Computed values

When Ti<sub>4</sub>C<sub>2</sub>As (space group Cmcm) is calculated with r²SCAN, the volume is 13 Å³ per atom. We ran r²SCAN on Sr<sub>3</sub>NiZn<sub>2</sub>Sb<sub>4</sub> (space group P2<sub>1</sub>/m) (spin polarisation off) and found that its volume is 27 Å³ per atom. When La<sub>6</sub>As<sub>2</sub>SbBi<sub>3</sub> (space group C2/m) is calculated with GGA-PBEsol, the volume is 33 Å³ per atom. We ran r²SCAN+rVV10 on KTi6Nb3Pb3Sn2 (space group I4mm) and found that its volume is 22 Å³ per atom. We ran r²SCAN+rVV10 on C13H11BrN2O3S (space group P21) and found that its volume is 10 Å³ per atom. We ran r²SCAN on Hf<sub>3</sub>Mn<sub>2</sub>Ru (space group Cmmm) and found that its volume is 17 Å³ per atom. We ran r²SCAN on Ba<sub>3</sub>Sr<sub>7</sub>Ca<sub>2</sub> (space group Cmmm) and found that its volume is 58 Å³ per atom. We ran r²SCAN+U on CsGaCrF6 (space group Imma) and found that its volume is 16 Å³ per atom. We ran r²SCAN on GdBi<sub>4</sub>O<sub>8</sub> (space group Cm) and found that its volume is 16 Å³ per atom. We ran MACE-MPA-0 (machine-learned potential) on YAuSSe (space group Cmm2) and found that its volume is 23 Å³ per atom. We ran r²SCAN on FeCo<sub>3</sub> (space group P4/mmm) and found that its volume is 11 Å³ per atom. When Rb<sub>3</sub>GdAs<sub>2</sub>S<sub>8</sub> (space group C2/c) is calculated with r²SCAN+rVV10, the volume is 29 Å³ per atom. We ran rev-vdW-DF2 on rhombohedral Sb2Te3 (space group R-3m) and found that its volume is 33 Å³ per atom. In the lab, it shows a volume of 31.24 Å³/atom (diffraction). When HfCl<sub>2</sub>Br<sub>2</sub> (space group P2/c) is calculated with r²SCAN+D3(BJ), the volume is 30 Å³ per atom. We ran LDA on IrSb (space group F-43m) and found that its volume is 24 Å³ per atom. When CoSnF<sub>4</sub> (space group C2) is calculated with r²SCAN+U, the volume is 15 Å³ per atom.